- perovskite potassium magnesium hydride, -2.25% uniaxial strain along [111]: PBEsol a-axis length 3.946 Å, D$_{calc}$ 1.795 g/cm³, average nearest-neighbor distance 2.132 Å, minimum first-shell coordination distance d$_{min}$ of Mg 1.973 Å, d$_{max}$ from Mg to its first coordination shell 1.973 Å, strain averaged over the two transverse directions 0.281 %; vs experiment: unstrained KMgH3 (Pm-3m): a = 4.01 Å (20 K, low-temperature X-ray powder diffraction)